formula; space group; system; theory; remark; result; experiment
Mn₂FeCoP₂; Pmc2₁, No. 26; -; r2SCAN meta-GGA; -; formation energy -0.58 eV/atom; -
Hf₂Cr₂C₃; C2/m, No. 12; -; r2SCAN meta-GGA; -; formation energy -0.56 eV/atom; -
Li₂CoGeS₄; Pc, No. 7; neutral Li_Ge defect, 32-atom cell; r2SCAN meta-GGA; -; "mean outward shift of the defect site's first shell of neighbours 0.156 Å; largest shift of a host atom 0.253 Å"; -
chalcopyrite CuGaSe₂; -; -; r2SCAN meta-GGA; without LO-TO splitting; highest zone-center phonon 245 cm-1; highest zone-centre phonon 257 cm⁻¹ (polarised infrared reflectivity)
ZrAs₂; Pnma, No. 62; -; r²SCAN with the coupling to phonons; -; Sommerfeld coefficient γ in r2SCAN 0.94 mJ/(mol K²); -
Rb3Pb2I2Br5; I4/mmm; -; r²SCAN+rVV10; -; "nearest neighbours (Pb–Br) 2.93 Å; nearest neighbours (Pb–I) 3.13 Å; nearest neighbours (Rb–I) 3.61 Å; nearest neighbours (Rb–Br) 3.75 Å"; -
Y₃CoPd; C2/m, No. 12; -; r2SCAN meta-GGA; -; calculated band gap 0.00 eV; -
CaHf₃N₄; P6₃/mmc, No. 194; -; r2SCAN meta-GGA; -; "surface energy of the lowest termination of the easiest face 1.82 J/m²; work function of the lowest termination of the easiest face 3.26 eV"; -